DFT results

## Ba2BiNbO6 (C2/m)
DFT (r2SCAN) results
unit-cell parameter a: 10.46 Å
unit-cell edge length b: 6.044 Å
lattice parameter c: 6.111 Å
crystallographic density D$_{x}$: 7.082 g/cm³
nearest-neighbor distance averaged over all atoms: 2.173 Å
lattice parameter β (conventional cell): 125.3 °

## stannite Cu2ZnSiTe4 (I-42m), Sc substituting for Zn, 1 in 5
DFT (r2SCAN) results
unit-cell parameter a: 6.035 Å
lattice parameter c: 11.87 Å
average distance from the dopant site to its 4 nearest neighbors: 2.810 Å
change in average atomic volume: 1.733 %

## Cu$_{3}$AsS$_{2}$Se$_{2}$ (Fmm2, orthorhombic), biaxially strained by +1.6% in the (100) plane
DFT (r2SCAN) results
unit-cell parameter a: 7.486 Å
unit-cell edge length b: 7.826 Å
lattice parameter c: 10.97 Å
crystallographic density D$_{x}$: 5.041 g/cm³
nearest-neighbor distance averaged over all atoms: 2.319 Å
shortest Se–X distance (X in the first shell): 2.414 Å

## rhombohedral KIO$_{3}$
DFT (r2SCAN) results
unit-cell parameter a: 6.241 Å
lattice parameter c: 7.949 Å

## AgZn$_{2}$GaO$_{4}$ (I$\bar{4}$2m, tetragonal), P = 4 GPa
hybrid DFT (HSE06) results
unit-cell parameter a: 4.820 Å
lattice parameter c: 8.542 Å
crystallographic density D$_{x}$: 6.231 g/cm³
nearest-neighbor distance averaged over all atoms: 1.931 Å
shortest O–X distance (X in the first shell): 1.838 Å
longest center-to-vertex distance in the O coordination polyhedron: 1.985 Å

## Ta$_{3}$W (Immm, orthorhombic)
DFT (r2SCAN) results
unit-cell parameter a: 3.256 Å
unit-cell edge length b: 4.626 Å
lattice parameter c: 9.261 Å
crystallographic density D$_{x}$: 17.30 g/cm³
nearest-neighbor distance averaged over all atoms: 2.778 Å
shortest W–X distance (X in the first shell): 2.761 Å

## Cd2Sn2PSb3 (C2)
DFT (PBEsol) results
unit-cell parameter a: 13.96 Å
unit-cell edge length b: 6.388 Å
lattice parameter c: 6.322 Å

## WIr$_{2}$Pd (P$\bar{6}$m2, hexagonal), Pt on the Pd site (Pt$_{Pd}$), +0.75% (0001) epitaxial strain, dopant fraction 1/9
DFT (PBEsol) results
unit-cell parameter a: 2.775 Å
lattice parameter c: 8.851 Å
average distance from the dopant site to its 12 nearest neighbors: 2.786 Å
change in average atomic volume: 0.059 %

## C$_{14}$H$_{4}$S$_{12}$ (P$\bar{1}$, triclinic), P = 2 GPa
HSE06+D3 results
unit-cell parameter a: 6.009 Å
unit-cell edge length b: 6.200 Å
lattice parameter c: 12.17 Å
crystallographic density D$_{x}$: 2.200 g/cm³
nearest-neighbor distance averaged over all atoms: 1.430 Å
shortest H–X distance (X in the first shell): 1.083 Å

## La$_{3}$RhSe$_{2}$ (I4/mmm, tetragonal)
DFT (r2SCAN) results
unit-cell parameter a: 4.354 Å
lattice parameter c: 17.90 Å
crystallographic density D$_{x}$: 6.631 g/cm³
nearest-neighbor distance averaged over all atoms: 2.900 Å

## MoIr$_{7}$ (Fm$\bar{3}$m, cubic), Ni on the Ir site (Ni$_{Ir}$) (next to 10 Ir and 2 Mo), 1/28 substitution
DFT (r2SCAN) results
unit-cell parameter a: 7.690 Å
average distance from the dopant site to its 12 nearest neighbors: 2.706 Å
change in average atomic volume: -0.625 %

## Au3InSn3Bi (Pmmm)
DFT (PBEsol) results
unit-cell parameter a: 4.088 Å
unit-cell edge length b: 5.858 Å
lattice parameter c: 8.138 Å
crystallographic density D$_{x}$: 10.83 g/cm³
nearest-neighbor distance averaged over all atoms: 2.828 Å

## TaRuCoAl (P4mm, tetragonal)
DFT (PBEsol) results
unit-cell parameter a: 3.069 Å
lattice parameter c: 5.791 Å
crystallographic density D$_{x}$: 11.20 g/cm³
nearest-neighbor distance averaged over all atoms: 2.587 Å

## monoclinic Cu$_{2}$GeS$_{3}$ (Cc, monoclinic)
HSE06+D3 results
unit-cell parameter a: 6.365 Å
unit-cell edge length b: 11.164 Å
lattice parameter c: 6.354 Å
lattice parameter β: 108.60 °
lab value: a = 6.449, b = 11.319, c = 6.428 Å (on the paper's own axes)

## CaZn$_{3}$SeTe$_{3}$ (R3m, rhombohedral), P = 2 GPa
DFT (r2SCAN) results
unit-cell parameter a: 4.319 Å
lattice parameter c: 43.17 Å
crystallographic density D$_{x}$: 4.986 g/cm³
nearest-neighbor distance averaged over all atoms: 2.589 Å
shortest Te–X distance (X in the first shell): 2.612 Å
longest center-to-vertex distance in the Te coordination polyhedron: 2.644 Å

## In3AlP2As2 (P3m1), -4.5% uniaxial strain along [1-100]
hybrid DFT (HSE06) results
unit-cell parameter a: 4.037 Å
lattice parameter c: 13.79 Å
crystallographic density D$_{x}$: 4.826 g/cm³
nearest-neighbor distance averaged over all atoms: 2.503 Å
shortest P–X distance (X in the first shell): 2.427 Å
longest center-to-vertex distance in the P coordination polyhedron: 2.568 Å

## TaVPd (P4mm, tetragonal), P = 1.5 GPa
DFT (r2SCAN) results
unit-cell parameter a: 3.162 Å
lattice parameter c: 9.207 Å
crystallographic density D$_{x}$: 12.21 g/cm³
nearest-neighbor distance averaged over all atoms: 2.659 Å
shortest Ta–X distance (X in the first shell): 2.694 Å
longest center-to-vertex distance in the Ta coordination polyhedron: 3.209 Å

## PdS (P63/mmc), +2% biaxial strain in the (0001) plane
DFT (PBEsol) results
unit-cell parameter a: 3.658 Å
lattice parameter c: 5.535 Å
crystallographic density D$_{x}$: 7.169 g/cm³
nearest-neighbor distance averaged over all atoms: 2.525 Å
shortest Pd–X distance (X in the first shell): 2.525 Å
longest center-to-vertex distance in the Pd coordination polyhedron: 2.767 Å
lab value: unstrained PdS (P42/m): density 6.7 g/cm³ (300 K)

## LaNi$_{2}$AsN (Cmcm, orthorhombic)
DFT (r2SCAN) results
unit-cell parameter a: 3.705 Å
unit-cell edge length b: 11.37 Å
lattice parameter c: 6.914 Å
crystallographic density D$_{x}$: 7.870 g/cm³
nearest-neighbor distance averaged over all atoms: 2.163 Å
mean As–neighbor distance (6 nearest neighbors): 2.399 Å
lab value: a = 3.716, b = 11.415, c = 6.979 Å (300 K, powder X-ray diffraction, on the paper's own axes)

## SrAgAl6 (P4/mmm)
DFT (r2SCAN) results
unit-cell parameter a: 4.434 Å
lattice parameter c: 8.430 Å
crystallographic density D$_{x}$: 3.580 g/cm³
nearest-neighbor distance averaged over all atoms: 2.722 Å
mean Al–neighbor distance (5 nearest neighbors): 2.683 Å

## Al5GaN5As (P1), +1.2% biaxial strain in the (001) plane
hybrid DFT (HSE06) results
unit-cell parameter a: 4.665 Å
unit-cell edge length b: 5.659 Å
lattice parameter c: 6.474 Å
crystallographic density D$_{x}$: 3.933 g/cm³
nearest-neighbor distance averaged over all atoms: 1.952 Å
shortest N–X distance (X in the first shell): 1.901 Å

## scheelite-type CaMoO$_{4}$ (I4$_{1}$/a, tetragonal), biaxially strained by +1% in the (001) plane
DFT (PBEsol) results
unit-cell parameter a: 5.262 Å
lattice parameter c: 11.22 Å
crystallographic density D$_{x}$: 4.276 g/cm³
nearest-neighbor distance averaged over all atoms: 1.888 Å
shortest O–X distance (X in the first shell): 1.782 Å
longest center-to-vertex distance in the O coordination polyhedron: 1.782 Å
lab value: unstrained CaMoO4 (scheelite, I41/a): a = 5.226, c = 11.43 Å (298 K, X-ray diffraction), density 4.28 g/cm³

## Al$_{4}$C$_{2}$SSe (I$\bar{4}$, tetragonal)
DFT (r2SCAN) results
unit-cell parameter a: 5.099 Å
lattice parameter c: 9.740 Å
crystallographic density D$_{x}$: 3.186 g/cm³
nearest-neighbor distance averaged over all atoms: 2.080 Å
shortest Se–X distance (X in the first shell): 2.467 Å
longest center-to-vertex distance in the Se coordination polyhedron: 2.467 Å

## TaRuNiCu (Pmmm, orthorhombic), Pd on the Cu site (Pd$_{Cu}$), 1/8 substitution
DFT (PBEsol) results
unit-cell parameter a: 3.537 Å
unit-cell edge length b: 3.757 Å
lattice parameter c: 3.946 Å
average distance from the dopant site to its 12 nearest neighbors: 2.678 Å
change in average atomic volume: 0.676 %

## monoclinic BaBiO$_{3}$ (C2/m, monoclinic)
DFT (r2SCAN) results
unit-cell parameter a: 10.64 Å
unit-cell edge length b: 6.150 Å
lattice parameter c: 6.207 Å
crystallographic density D$_{x}$: 7.903 g/cm³
nearest-neighbor distance averaged over all atoms: 2.258 Å
lattice parameter β (conventional cell): 125.3 °
lab value: a = 6.182, b = 6.136, c = 8.663 Å (monoclinic distorted perovskite, ceramic, 300 K, X-ray powder diffraction, on the paper's own axes); BaBiO3 (orthorhombic): density 7.88 g/cm³

## BaV$_{2}$O$_{5}$(SeO$_{3}$) (Pnma, orthorhombic)
optB86b-vdW results
unit-cell parameter a: 13.886 Å
unit-cell edge length b: 5.395 Å
lattice parameter c: 8.968 Å
lab value: a = 13.929, b = 5.379, c = 8.985 Å (296 K, diffraction, on the paper's own axes)

## rhombohedral perovskite CsGeCl$_{3}$
BEEF-vdW results
unit-cell parameter a: 7.850 Å
lattice parameter c: 9.970 Å

## Cu3Au-type PtCu$_{3}$
DFT (r2SCAN) results
unit-cell parameter a: 3.689 Å
crystallographic density D$_{x}$: 12.76 g/cm³
nearest-neighbor distance averaged over all atoms: 2.608 Å
mean Cu–neighbor distance (12 nearest neighbors): 2.608 Å
lab value: a = 3.682 Å (ordered Cu3Au type)

## bromargyrite (AgBr)
DFT (PBE) results
unit-cell parameter a: 5.841 Å
lab value: a = 5.775 Å

## BaTi$_{4}$O$_{9}$ (Pmmn, orthorhombic)
DFT-LDA results
unit-cell parameter a: 3.738 Å
unit-cell edge length b: 14.369 Å
lattice parameter c: 6.230 Å
lab value: a = 3.797, b = 14.532, c = 6.294 Å (X-ray powder diffraction, on the paper's own axes)

## CuSn$_{2}$S$_{4}$ (I4$_{1}$/amd, tetragonal), Zn on the Cu site (Zn$_{Cu}$), 1/4 substitution
DFT (PBEsol) results
unit-cell parameter a: 7.503 Å
lattice parameter c: 10.54 Å
average distance from the dopant site to its 4 nearest neighbors: 2.325 Å
change in average atomic volume: 1.733 %

## brannerite-type MgV$_{2}$O$_{6}$
vdW-DF2 results
remark: it relaxed far from the starting structure
unit-cell parameter a: 10.382 Å
unit-cell edge length b: 3.193 Å
lattice parameter c: 8.013 Å
lattice parameter β: 112.61 °
lab value: a = 9.296, b = 3.5, c = 6.741 Å (monoclinic brannerite-type, powder XRD, on the paper's own axes)